Computed values

r²SCAN predicts that Sc3Al3C2O5 [P6_3/mmc, #194] has a r2SCAN-calculated gap in the absence of spin-orbit effects of 0.64 eV.
r²SCAN gives LiSrAlF6 [P-31c, #163] a r2SCAN-calculated gap in the absence of spin-orbit effects of 8.35 eV. In experiments on LiSrAlF6 (P-31c), the optical gap is 10.4 eV (optical absorption edge).
r²SCAN predicts that CsYIn2Br6 [R3, #146] has a r2SCAN-calculated gap in the absence of spin-orbit effects of 3.39 eV.
r²SCAN gives SnNb2O6 [R3, #146] a r2SCAN-calculated gap in the absence of spin-orbit effects of 2.52 eV. Experiment gives SnNb2O6 (C2/c) an optical gap of 2.33 eV (roughly, with about 2.45 eV in most powders from a flux, at an unstated temperature, by diffuse reflectance).
r²SCAN gives layered perovskite RbLaTa2O7 a r2SCAN-calculated gap in the absence of spin-orbit effects of 2.84 eV. When it is measured, the optical gap is 3.88 eV (roughly, at an unstated temperature, from a Tauc plot, on a powder).
r²SCAN predicts that C24H30N6O6S2 [P-1, #2] has a r2SCAN-calculated gap in the absence of spin-orbit effects of 2.26 eV.
r²SCAN gives Zn(N3)2 [P2_1/c, #14] a r2SCAN-calculated gap in the absence of spin-orbit effects of 3.86 eV.